Simulation summary

| crystal | space group | case | method | remark | calculated band-gap energy [eV] | experimental value |
|---|---|---|---|---|---|---|
| TbLiTe2 | P-3m1, no. 164 | - | r2SCAN+rVV10 | 4f levels left out | 1.1 | - |
| Al2AsBi | C222 | - | TPSSh | - | 1.2 | - |
| AlNi2Mg | P4/mmm, no. 123 | [110] axis strained uniaxially by +0.75% | HSE12s | - | 0.0 | - |
| PbCPH6Br3 | Pm | - | hybrid DFT (HSE06) | - | 2.5 | - |
| TiGeO4 | Cmcm | - | hybrid DFT (HSE06) | - | 3.1 | - |
| half-Heusler CoTiAs | F-43m, no. 216 | at p = 12 GPa | hybrid DFT (HSE06) | - | 1.9 | - |
| AgFr5PoO2 | P4/mmm, no. 123 | - | hybrid DFT (HSE06) | - | 1.6 | - |
| Ca2C | P42/mnm | - | hybrid DFT (HSE06) | - | 0.0 | - |
| USb2 | P4/nmm, no. 129 | - | PBEsol+SOC | - | 0.0 | band gap 0 eV (a metal, no gap) |
| HfMgF6 | Fm-3m, no. 225 | - | DFT (r2SCAN) | - | 8.4 | - |
| βII-MnLi2SiO4 | - | - | hybrid DFT (HSE06) | - | 4.9 | - |
| BaS2 | I4/mcm, no. 140 | lattice parameters set to SrS2 values | DFT (PBEsol) | - | 1.1 | BaS2 (C2/c): band gap 2.72 eV (nanostructure, diffuse reflectance) |
| TiMgAg2S4 | I-4, no. 82 | - | hybrid DFT (HSE06) | - | 2.4 | - |
| CoBiAgF6 | P-31c, no. 163 | - | r2SCAN+U | - | 3.0 | - |
| PdAsP | Cc | - | hybrid DFT (HSE06) | - | 1.0 | PdAsP (phase not stated): band gap 0.45 eV |
| AlB2N2P | I-4m2 | +3% uniaxial strain along [001], other dimensions held | DD-RSH-CAM | - | 2.4 | - |